First-principles data

r2SCAN gives BaSr2F7 (space group C2/m) an energy above the hull (EAH) of 66 meV/atom, a cohesive energy of 4.92 eV/atom and a density ρ of 4.19 g/cm³.
HSE06 predicts that the (110) surface of beta-BeO (outermost layer a half-occupied layer of Be2O2, subsurface Be, from the bulk band edges) has a VBM depth below vacuum of 8.32 eV.
r2SCAN predicts that Ca3Pt8As (space group R3m) has a CIELAB lightness L* of 79, a CIELAB a* of -2, a CIELAB yellow-blue coordinate b* of 1 and a CIELAB chroma of 3.
r2SCAN+rVV10 predicts that La3InSb (space group Fmmm) has a N_5d(EF) of La in states/(eV·La atom) of 0.68, a N_4f(EF) of La in states/(eV·La atom) of 0.069, a N_5s(EF) of In in states/(eV·In atom) of 0.015, a N_5p(EF) of In in states/(eV·In atom) of 0.19, a N_5s(EF) of Sb in states/(eV·Sb atom) of 0.008 and a N_5p(EF) of Sb in states/(eV·Sb atom) of 0.056.
HSE06 gives AgC2N3 (space group Pnma) (uniaxial strain ε = -2% along [001]) a computed lowest direct band-gap energy E_dir of 5.207 eV.
r2SCAN+rVV10 gives C14H10CuN6O4 (space group Cc) a hydrostatic pressure coefficient of the energy gap of -18.0 meV/GPa, a computed change in band gap per unit volumetric strain of 0.37 eV, a computed logarithmic volume derivative of the minimum direct bandgap of 0.37 eV and a bulk modulus B of 20.4 GPa.
HSE06+SOC gives n-type conduction in Sr4Bi2O (space group I4mm) a (S²σ/τ)_max at room temperature subject to abs(S) ≥ 100 μV/K of 2.4 ×10¹⁰ W/(m K² s), a (S²σ/τ)_max at T = 600 K subject to abs(S) ≥ 100 μV/K of 8.4 ×10¹⁰ W/(m K² s) and a (S²σ/τ)_max at T = 900 K subject to abs(S) ≥ 100 μV/K of 27 ×10¹⁰ W/(m K² s).
r2SCAN predicts that a neutral vacancy on the Zn sublattice (V_{Zn}) in Sr2CdZnO2Se2 (space group P3m1) (under zinc-rich conditions) has a formation energy of the unrelaxed defect of 4.55 eV.
PBEsol gives CdCo3Al2 (space group P4/mmm) a basal-plane ρλ of 12.90 10⁻¹⁶ Ω m², a ρ0 × λ (∥ c) of 20.01 10⁻¹⁶ Ω m², a νH of 0.269, an aggregate compressional wave velocity VP of 6.218 km/s, a shear sound speed (polycrystalline) of 3.498 km/s and a Debye temperature ΘD from the average sound velocity of 502.8 K.
r2SCAN predicts that Y2PtCu3Ga4 (space group P-4m2) has a small-sphere absorption in water over the 400–700 nm range of 25 μm²/μm³ and a small-sphere absorption in water over the 700–1350 nm range of 4.5 μm²/μm³.
r2SCAN+rVV10 predicts that Y3InO (space group Ama2) has a R(450 nm) of 42 %, a R(550 nm) of 49 %, a R(633 nm) of 51 % and a R(650 nm) of 51 %.
r2SCAN gives Ni5Ge3 (space group Cmmm) a ħω_p (intraband, unscreened) of 5.00 eV, a minimum unscreened plasma energy over polarizations of 4.32 eV, a lowest plasmon excitation energy of 19.46 eV, a quasi-static Q_LSPR (−ε1/ε2) at 633 nm of 0.15, a solar absorptivity of the opaque material of 43 % and a light transmittance τv of a 10 nm layer of 30 %.
r2SCAN+rVV10 predicts that RbThSe2Cl (space group P21/m) has a principal component of the electric field gradient at the rubidium site of -1.60 ×10²¹ V/m², a (Vxx − Vyy)/Vzz at the Rb site of 0.04, an abs(CQ) for Rb of 5.16 MHz, a highest ν_NQR(Rb) of 2.58 MHz, a principal component of the electric field gradient at the thorium site of 11.1 ×10²¹ V/m² and a (Vxx − Vyy)/Vzz at the Th site of 0.39.
r2SCAN predicts that BaMn2As2 (space group I4/mmm) has a constant-volume specific heat capacity at 298 K of 0.300 J/(g K).
r2SCAN+rVV10 gives KI(100) on Tm2O2S(0001) a work of separation of 0.283 J/m^2, a shortest nearest-neighbor distance across the interface of 3.02 Å and an interface dipole of -0.234 eV.
HSE06+D3(BJ) predicts that C9H7N3 (space group P-1) has a V/N of 10.5 Å³ per atom. Experiment gives it a volume of 10.68 Å³/atom (100 K, diffraction).